First-principles data

Compound, Space group, Case, Functional, Remark, Result, observed
SnGa2Ag8, Imm2, -, r2SCAN, -, free-carrier plasma energy without interband screening 5.88 eV; minimum unscreened plasma energy over polarizations 5.01 eV; lowest plasmon energy ħω_pl 10.42 eV; Q_LSP (−ε′/ε″) at 633 nm 0.97; solar absorptance at zero transmittance 25 %; light transmittance τv of a 10 nm layer 30 %, -
PuFrSbO6, Imma, -, r2SCAN+U, -, maximum sphere-projected spin moment 2.13 μ_B; mean spin-splitting energy over the uppermost 1 eV of the occupied bands 0.032 eV; mean spin-splitting energy over the first 1 eV of the unoccupied bands 0.021 eV; energy of the lowest competing magnetic order relative to the lowest altermagnetic order 1.8 meV per magnetic atom, -
zincblende CdS, F-43m, -, optB86b-vdW, -, volume 25.2 Å³ per atom, volume 24.81 Å³/atom (diffraction)
IrCrFeO6, P-31c, at 300 K, r2SCAN+U, -, frequency below which phonons contribute 50% of κL 74 cm-1; frequency below which phonons contribute 90% of κL 186 cm-1, -
Zr2CuAcN4, Cmcm, -, r2SCAN shifted to the HSE06 gap, -, zero-frequency electronic refractive index 3.21; ε∞ 10.3; real part of the complex refractive index at 589 nm 3.14; Δn(λ → ∞) 0.093; birefringence Δn at 589 nm 0.279; direct absorption onset at α = 1 μm⁻¹ 0.91 eV, -
HfO2, Pca21, "N migration by the vacancy mechanism, polar orthorhombic, on O's site, paired with a vacancy of O, charge -1", HSE06, "The program warned of excitonic_instability at the lowest form or on the highest hop, so an electronic state may not be the lowest; At the highest saddle the closed shell isn't the lowest electronic state; If the spin changes on the way, to 2 unpaired electrons, the barrier in HSE06 could be as low as 3.03 eV", migration energy along [0 0 1] 3.17 eV; max. ETS over solute jumps 3.02 eV, -
In2CdO2Br4, P2_1/c, Zn_In, "r2SCAN+rVV10, against HSE06's band edges", -, "dopant acceptor ionization energy EA − EV 1.48 eV; trap depth of the deepest defect level, relative to the nearest band edge 1.48 eV", -
Au3Ni on amorphous Al2O3, -, -, r2SCAN with HSE06 band edges, a learned potential made the glass; doubtful, Schottky barrier height for holes 3.403 eV, -
NiLi5Si2O8, C2, -, HSE06, -, calculated Eg 2.62 eV, -
PtSbP, P2_1/c, -, r2SCAN, -, dNN(Pt–P) 2.41 Å; dNN(Sb–P) 2.53 Å, -
Pd6Ni2Ti, C2/m, -, r2SCAN, -, Ti 3d partial density of states at the Fermi level per eV per Ti atom 0.53; Ni 3d partial density of states at the Fermi level per eV per Ni atom 1.51; Pd 4d partial density of states at the Fermi level per eV per Pd atom 0.48, -
Ga5Rh3Y2, Ibam, -, r2SCAN, -, dNN(Rh–Ga) 2.44 Å; dNN(Y–Ga) 3.05 Å, -
Ga2ZnCuMn4, R-3m, -, r2SCAN, -, rigidity modulus 29 GPa; elastic modulus (E) 79 GPa, -
amorphous Si0.69Mg0.31O0.68N0.68, -, -, r2SCAN, a learned potential made the glass, static dielectric constant 8.446, -
Ruddlesden–Popper Ti2Nd2O5S2, -, -, r2SCAN, -, size of the S NMR quadrupolar coupling CQ 2.39 MHz; maximum sulfur nuclear quadrupole resonance (NQR) frequency 1.19 MHz, -
Sr2Ni3AgAs4, P-4m2, -, r2SCAN, -, calculated Eg 0.00 eV, -